Simulation summary

Cs4Ag2CuAuTe4 [No. 44]; HSE12s; cell volume per atom 37.1 Å³/atom
C4BiSbO6 [Cm]; rVV10; cell volume per atom 13.8 Å³/atom
Mn5Co [Amm2]; vdW-DF2; cell volume per atom 11.2 Å³/atom
Pb3O4 [Pbam]; DFT (r2SCAN); cell volume per atom 17.0 Å³/atom [observed: Pb3O4 (P42/mbc): volume 18.20 Å³/atom (293 K, diffraction)]
C2H6MnO6 [P21/c]; r²SCAN+U+rVV10; cell volume per atom 9.7 Å³/atom [observed: volume 10.10 Å³/atom (diffraction)]
SnGeO4 [No. 65]; r²SCANh; cell volume per atom 10.6 Å³/atom
K2Cd [P6/mmm]; r²SCAN+SOC; cell volume per atom 42.5 Å³/atom
intermetallic Hf3MoRu2 [No. 123]; hybrid DFT (HSE06); cell volume per atom 17.2 Å³/atom
Ba3GeSe5 [Pnma]; r²SCAN+rVV10; cell volume per atom 30.8 Å³/atom
potassium mercury fluoride KHg2F5 [No. 71]; PET-MAD-S 1.6 (machine-learned potential); cell volume per atom 15.5 Å³/atom
intermetallic Y2In [No. 194]; r²SCAN+rVV10; cell volume per atom 28.1 Å³/atom [observed: volume 28.26 Å³/atom (diffraction)]
1T-stannic selenide [No. 164]; HSE06+D3; cell volume per atom 26.9 Å³/atom [observed: volume 25.74 Å³/atom (diffraction)]
MnP-type nickel monosilicide; DFT-PBEsol; cell volume per atom 11.8 Å³/atom [observed: volume 12.09 Å³/atom (diffraction)]
intermetallic MgNbOsGa [No. 216]; DFT (r2SCAN); cell volume per atom 15.4 Å³/atom
Mo2Ir3Zn [P4/mmm]; DFT (r2SCAN); cell volume per atom 14.4 Å³/atom
strontium ferrate(IV) [No. 20]; r²SCAN+U; cell volume per atom 12.1 Å³/atom
LaNiB3O7 [Cmme]; r²SCAN+U; cell volume per atom 9.1 Å³/atom
Cd4OS3 [No. 31]; DFT (r2SCAN); cell volume per atom 22.7 Å³/atom
Sr2SnSbS5 [Cmc21]; r²SCAN+rVV10; cell volume per atom 25.1 Å³/atom
intermetallic Ni6Ga4AlIn [No. 139]; DFT (r2SCAN); cell volume per atom 12.5 Å³/atom
tantalum oxide nitride [No. 109]; DFT (r2SCAN); cell volume per atom 13.1 Å³/atom [observed: TaON (P21/c): volume 10.66 Å³/atom (diffraction)]
In2Ga3As2Sb3 [No. 160], under biaxial strain of +1% in the (10-10) plane; r²SCAN0; cell volume per atom 28.6 Å³/atom
VZnAlGa [I-4m2], 3 + 3 superlattice; PET-OMAD-S (machine-learned potential); cell volume per atom 14.0 Å³/atom
ZnSnO3 [R-3c]; DFT (r2SCAN); cell volume per atom 11.5 Å³/atom
orthorhombic silver metaniobate [No. 57]; r²SCAN+rVV10; cell volume per atom 12.1 Å³/atom [observed: volume 12.15 Å³/atom (292 K, diffraction)]
15R-SiC [R3m], -0.8% biaxial strain in the (11-20) plane; DFT-PBEsol; cell volume per atom 10.2 Å³/atom [observed: unstrained SiC (P3m1): volume 10.34 Å³/atom (diffraction)]
stannite Cu2ZnSiTe4 [No. 121], under biaxial strain of -1.5% in the (110) plane; hybrid DFT (HSE06); cell volume per atom 26.3 Å³/atom
tantalum tungsten sulfide Ta3WS6 [No. 146]; DFT (r2SCAN); cell volume per atom 17.6 Å³/atom
La2MgAg4Zn3 [P-4m2]; DFT (r2SCAN); cell volume per atom 21.6 Å³/atom
intermetallic NbIrTiAl [No. 216]; HISS (remark: not the ground state); cell volume per atom 15.5 Å³/atom
Cs2AgCuBr6 [I4/mmm], +3% biaxial strain in the (001) plane; DFT (r2SCAN); cell volume per atom 33.6 Å³/atom
intermetallic La3Pd4Sn7 [No. 12]; DFT (r2SCAN); cell volume per atom 23.7 Å³/atom